Simulation summary

## KCeGeSe<sub>4</sub> [P2<sub>1</sub>]
r2SCAN+rVV10 results
gap slope with pressure: -14.7 meV/GPa
calculated gap slope with log volume: 0.34 eV
calculated least direct gap slope with log volume: 0.28 eV
log moment slope with log volume: 0.07
hydrostatic bulk modulus: 23.3 GPa

## W<sub>3</sub>Te<sub>4</sub>Se<sub>2</sub> [P3m1]
r2SCAN+rVV10 results
gap slope with pressure: 42.1 meV/GPa
calculated gap slope with log volume: -1.35 eV
calculated least direct gap slope with log volume: -1.35 eV
hydrostatic bulk modulus: 32.1 GPa

## sillenite Bi<sub>12</sub>SiO<sub>20</sub>
r2SCAN results
gap slope with pressure: -3.3 meV/GPa
calculated gap slope with log volume: 0.21 eV
hydrostatic bulk modulus: 64.2 GPa
expt.: bulk modulus 63 GPa (powder, synchrotron X-ray diffraction under pressure)

## BaCu<sub>2</sub>F<sub>8</sub> [I-4]
r2SCAN results
gap slope with pressure: -16.5 meV/GPa
calculated gap slope with log volume: 0.47 eV
calculated least direct gap slope with log volume: 0.69 eV
hydrostatic bulk modulus: 28.5 GPa

## KAuBr4 [P21/c]
r2SCAN+rVV10 results
gap slope with pressure: -81.9 meV/GPa
calculated gap slope with log volume: 1.26 eV
calculated least direct gap slope with log volume: 1.26 eV
hydrostatic bulk modulus: 15.4 GPa

## Rb<sub>2</sub>IrF<sub>6</sub> [P-3m1]
r2SCAN results
gap slope with pressure: -11.3 meV/GPa
calculated gap slope with log volume: 0.33 eV
calculated least direct gap slope with log volume: 0.19 eV
log moment slope with log volume: 0.03
hydrostatic bulk modulus: 29.4 GPa

## HgC<sub>4</sub>N<sub>2</sub>H<sub>4</sub>Br<sub>2</sub> [Imma]
r2SCAN+rVV10 results
gap slope with pressure: -206 meV/GPa
calculated gap slope with log volume: 3.36 eV
calculated least direct gap slope with log volume: 2.98 eV
hydrostatic bulk modulus: 16.3 GPa

## MgP<sub>2</sub>O<sub>6</sub> [C2/c]
r2SCAN results
gap slope with pressure: 49.7 meV/GPa
calculated gap slope with log volume: -3.22 eV
calculated least direct gap slope with log volume: -3.96 eV
hydrostatic bulk modulus: 64.9 GPa